compound, space group, system, experiment, theory, result
cubic ScMnIr₄, F-43m, on the lattice of ScMnNi4, -, r2SCAN, density of states within about 0.2 eV of the Fermi level 0.733 states/eV per atom; spin polarisation near the Fermi level -2.09 %; largest spin moment on one atom 3.926 μB
hexagonal Ca₅P₃H (10-10) surface, P6₃/mcm, P termination above Ca, -, r2SCAN, outer atoms move out from slab middle (P) -0.05 Å
orthorhombic LaNiSi₃, Cmmm, -, -, r2SCAN, states at the Fermi level per eV per atom of its element (La 5d) 0.43; states at the Fermi level per eV per atom of its element (La 4f) 0.056; states at the Fermi level per eV per atom of its element (Ni 3d) 0.29; states at the Fermi level per eV per atom of its element (Si 3p) 0.16
rhombohedral Bi₄Te₃, R-3m, -, -, r²SCAN+rVV10, formation energy -0.19 eV per atom
Bi3InS6, Cmc21, -, -, r²SCAN+rVV10 and r²SCAN, largest harvesting figure 16.8 GPa
cubic Ba₄SrTa₃O₁₂, Im-3m, -, -, r2SCAN, field gradient Vzz (Ba) 3.46 ×10²¹ V/m²; field gradient's asymmetry (Ba) 0.00; quadrupole coupling size (Ba) 19.7 MHz; highest NQR line (Ba) 9.87 MHz; field gradient Vzz (Sr) 0.00 ×10²¹ V/m²; field gradient Vzz (Ta) -71.2 ×10²¹ V/m²
9R-barium ruthenate, R-3m, -, volume 13.78 Å³/atom (diffraction), HSE12s+SOC, volume 13.7 Å³ per atom
WSe2, P63/mmc, -, WSe2 (2H): band gap 1.2 eV (bulk), HSE06, calculated band gap with spin-orbit coupling 1.42 eV